First-principles data

Formula  Space group  Case  Functional  Result  expt.
Ti3Sn4Ge2F24  C2, No. 5  -  HSE06  calculated bandgap 4.17 eV  -
KBrCl2  Pa-3  -  DD-RSH-CAM with spin-orbit coupling  calculated bandgap 5.63 eV  -
HfOs2  P63/mmc, No. 194  -  r2SCAN  formation enthalpy -0.43 eV atom⁻¹  -
SrHgS2  C2/m, No. 12  element: Sr  r2SCAN, harmonic  minimum optical phonon frequency at q = 0 (r2SCAN, imaginary given as negative) 62 1/cm; highest optical phonon frequency at the Gamma point calculated with r2SCAN without LO/TO splitting 365 1/cm; lowest r2SCAN phonon frequency at zone-boundary points q = G/2 (negative if imaginary) 9 1/cm; r²SCAN minimum phonon frequency (negative if imaginary, otherwise set to 0) 0 1/cm; maximum phonon frequency (r2SCAN) 408 1/cm; mean vibrational frequency from the r²SCAN functional 154 1/cm  -
Ga2AlP2Sb  I-4m2  -  PET-OMat-S (machine-learned potential)  formation enthalpy -0.34 eV atom⁻¹  -
Li3Au  Fm-3m, No. 225  -  PBEsol  D(E) averaged from about 0.2 eV below to about 0.2 eV above EF 0.332 states/eV per atom; ⟨vF⟩ 7.100 10⁵ m/s; shear modulus (VRH average) 10.93 GPa; Hill-averaged Young's modulus 29.88 GPa; elastic stiffness c11 39.77 GPa; elastic stiffness c12 36.40 GPa  -
fluorite ceria  -  (001) in-plane biaxial strain of -1%  r2SCAN  volume per atom 13.2 A^3/atom  unstrained CeO2 (Fm-3m): volume 13.20 Å³/atom (diffraction)
Cu2O, doped with 10^18 cm⁻³ Na, grown at 1000 °C with anion share 1  -  -  HSE06 with PBEsol spin-orbit and vibrational shifts  EA − EV 0.145 eV  -